{"formula": "Cs₂CrCl₅·4H₂O", "sg": "C2/c, #15", "xc": "r2SCAN+U", "average Cs Bader charge [e]": 0.88, "average Cr Bader charge [e]": 1.87, "average O Bader charge [e]": -1.23, "average H Bader charge [e]": 0.63, "average Cl Bader charge [e]": -0.74}
{"formula": "Ca₃MgP", "sg": "P2₁/m, #11", "xc": "r2SCAN+rVV10", "magnetization M [Bohr magnetons per atom]": 0.1}
{"formula": "Fe₃Pd₁₂Cu", "sg": "P4/mmm, #123", "xc": "r²SCAN", "n(Fe 3d) per atom summed over filled states": 6.3, "occupied Fe 3d band center relative to the Fermi level [eV]": -4.06, "n(Pd 4d) per atom summed over filled states": 9.3, "occupied Pd 4d band center relative to the Fermi level [eV]": -2.90, "n(Cu 3d) per atom summed over filled states": 9.8, "occupied Cu 3d band center relative to the Fermi level [eV]": -2.11}
{"formula": "BaGa₂Sb₂", "sg": "Pnma, #62", "xc": "r2SCAN+rVV10", "theoretical E_g [eV]": 0.2, "lab value": "band gap = 0.35 eV (orthorhombic, approximate)"}
{"formula": "indium arsenide (110) with a molybdenum disilicide overlayer", "xc": "r2SCAN with HSE06 band edges", "remark": "this method failed a lab check: a barrier's change between two contacts on one III–V crystal; this method failed a lab check: a barrier's change between two nitrides or other such compounds on Si or Ge", "φ_Bn [eV]": -0.574, "φ_Bp [eV]": 0.823}
{"formula": "CuZn₄", "sg": "Cm, #8", "xc": "r²SCAN", "imaginary dielectric function ε_2 (interband only) at 3 eV": 15, "imaginary dielectric function ε_2 (interband only) at 5 eV": 3.8}
{"formula": "MoSeTe on MoS2", "xc": "HSE06 with r2SCAN's spin-orbit shift", "theoretical energy gap of MoS₂ [eV]": 2.07, "theoretical energy gap of MoSeTe [eV]": 1.59}
{"formula": "Li₂MgPb", "sg": "Fm3̄m, #225", "case": "hole transport", "xc": "r2SCAN with spin–orbit coupling", "remark": "The undoped crystal's own electrons and holes change the coefficient by 10 μV/K or more up to 10²¹ per cm³ at 300 K, up to 10²¹ at 600 K and up to 10²¹ at 900 K, and the second set's often at heavier doping and lower temperature too. Those values hang on the overlap, and on giving electrons and holes the same relaxation time. r2SCAN can close a real gap. HSE06 gives these bands no gap", "Seebeck coefficient α for a doping density of 1e+18/cm³ at 600 K [μV/K]": 3, "Seebeck coefficient α for a doping density of 1e+19/cm³ at 600 K [μV/K]": 3, "Seebeck coefficient α for a doping density of 1e+20/cm³ at 600 K [μV/K]": 3, "Seebeck coefficient α for a doping density of 1e+21/cm³ at 600 K [μV/K]": 3}
{"formula": "non-crystalline Te₆₀S₂₉Ge₁₁", "xc": "r2SCAN+rVV10", "remark": "a learned potential made the glass", "mass density ρ_m [g/cm³]": 4.756, "elastic modulus (E) [GPa]": 18.5, "average CN": 2.34, "average bond length [Å]": 2.563, "ΔE_form [eV per atom]": -0.00295}
{"formula": "Ba₈AuIn₂", "sg": "C2/m, #12", "xc": "r²SCAN", "theoretical E_g [eV]": 0.0}
{"formula": "LaAlO₃", "sg": "Cmcm, #63", "xc": "r²SCAN", "ε_∞": 3.35, "ionic dielectric constant": 10.2, "refractive index": 1.83, "birefringence Δn": 0.014, "below-gap reflectance": 0.086, "high-frequency polarizability α_∞ [Å³ per formula unit]": 7.76, "lab value": "LaAlO3 (perovskite, R-3c): electronic permittivity = 4.51 (single crystal, FTIR reflectivity with factorized TO-LO fit); LaAlO3 (phase not stated): refractive index = 4.98 (at 299792 nm, at 1 THz)"}
{"formula": "Cu₂CdSnS₂Te₂", "sg": "Fmm2, #42", "case": "at 2 gigapascals", "xc": "r²SCAN", "lowest q = 0 optical phonon frequency ν_opt (minus sign if imaginary) [cm^-1]": 43.08}
{"formula": "Sc₂RhO₅", "sg": "C2/c, #15", "xc": "r²SCAN", "E_f [eV per atom]": -2.7}
{"formula": "Zn3InGa2", "sg": "C2/m", "xc": "r²SCAN", "n(Zn 3d) per atom summed over filled states": 10, "occupied Zn 3d band center relative to the Fermi level [eV]": -7.74, "n(In 5s) per atom summed over filled states": 1.3, "occupied In 5s band center relative to the Fermi level [eV]": -4.95, "n(In 5p) per atom summed over filled states": 2.1, "occupied In 5p band center relative to the Fermi level [eV]": -4.52}
{"formula": "rhombohedral BiFeO₃", "sg": "R3c, #161", "xc": "r²SCAN", "remark": "doubtful", "directionally averaged hole effective mass (harmonic mean) [m0]": 1.562}
{"formula": "Zr₅BN₄", "sg": "I4/m, #87", "xc": "r²SCAN", "unscreened plasma frequency [eV]": 5.61, "√⟨v_F²⟩ [×10⁵ m/s]": 7.76, "ρ_0 × λ [×10⁻¹⁶ Ω m²]": 12.7, "ħω_p,min [eV]": 5.16, "ħω_p (max) [eV]": 6.42, "product of bulk resistivity and mean free path (ρ_0λ) along the optimal axis [×10⁻¹⁶ Ω m²]": 9.83}